AuAgCd2 (Fm-3m) by PET-OMAD-S (machine-learned potential) -> Hill-averaged shear modulus GH 17.78 GPa, isotropic Young's modulus in the Voigt–Reuss–Hill (VRH) scheme 50.36 GPa, elastic stiffness c11 102.3 GPa, elastic stiffness c12 98.83 GPa, elastic stiffness c44 51.25 GPa, Poisson's ratio (Hill) 0.416
K4HgP2 (R-3m) by PET-OMAD-S (machine-learned potential) -> Hill-averaged shear modulus GH 7.94 GPa, isotropic Young's modulus in the Voigt–Reuss–Hill (VRH) scheme 20.70 GPa, elastic stiffness c11 29.77 GPa, elastic stiffness c12 10.96 GPa, elastic stiffness c13 8.92 GPa, elastic stiffness c33 41.42 GPa
zinc-blende AlP (F-43m) by DFT (PBEsol) -> Hill-averaged shear modulus GH 45.77 GPa, isotropic Young's modulus in the Voigt–Reuss–Hill (VRH) scheme 116.8 GPa, elastic stiffness c11 128.0 GPa, elastic stiffness c12 66.38 GPa, elastic stiffness c44 59.68 GPa
MoGeSi (I4mm) by PET-OMAD-S (machine-learned potential) -> Hill-averaged shear modulus GH 141.8 GPa, isotropic Young's modulus in the Voigt–Reuss–Hill (VRH) scheme 339.2 GPa, elastic stiffness c11 338.9 GPa, elastic stiffness c12 109.5 GPa, elastic stiffness c13 91.73 GPa, elastic stiffness c33 412.1 GPa
Sb4C3 (R-3m) by PET-OMAD-S (machine-learned potential) -> Hill-averaged shear modulus GH 33.83 GPa, isotropic Young's modulus in the Voigt–Reuss–Hill (VRH) scheme 84.43 GPa, elastic stiffness c11 144.9 GPa, elastic stiffness c12 44.44 GPa, elastic stiffness c13 20.26 GPa, elastic stiffness c33 75.93 GPa
Ga2PSb (P-4m2) by PET-OMAD-S (machine-learned potential) -> Hill-averaged shear modulus GH 34.15 GPa, isotropic Young's modulus in the Voigt–Reuss–Hill (VRH) scheme 86.35 GPa, elastic stiffness c11 115.7 GPa, elastic stiffness c12 21.92 GPa, elastic stiffness c13 45.75 GPa, elastic stiffness c33 91.66 GPa
AlCu (P6_3/mmc) by PET-MAD-S 1.6 (machine-learned potential) -> Hill-averaged shear modulus GH 53.41 GPa, isotropic Young's modulus in the Voigt–Reuss–Hill (VRH) scheme 137.3 GPa, elastic stiffness c11 167.8 GPa, elastic stiffness c12 73.05 GPa, elastic stiffness c13 66.16 GPa, elastic stiffness c33 218.7 GPa; vs experiment: AlCu (C2/m): Young's modulus = 155 GPa
zinc monoxide (ZnO), [0001] axis strained uniaxially by +1.5% by DFT (PBEsol) -> Hill-averaged shear modulus GH 40.37 GPa, isotropic Young's modulus in the Voigt–Reuss–Hill (VRH) scheme 110.7 GPa, elastic stiffness c11 198.0 GPa, elastic stiffness c12 120.4 GPa, elastic stiffness c13 106.8 GPa; vs experiment: unstrained ZnO (P63mc): Young's modulus = 123.5 GPa (polycrystal, 298 K), C12 = 121.1 GPa (single crystal, 300 K), C13 = 106.1 GPa (300 K); unstrained ZnO (hexagonal, P63mc): shear modulus = 45 GPa (polycrystal, 293 K); unstrained ZnO (zincite, P63mc): C11 = 209.7 GPa (single crystal, 298 K)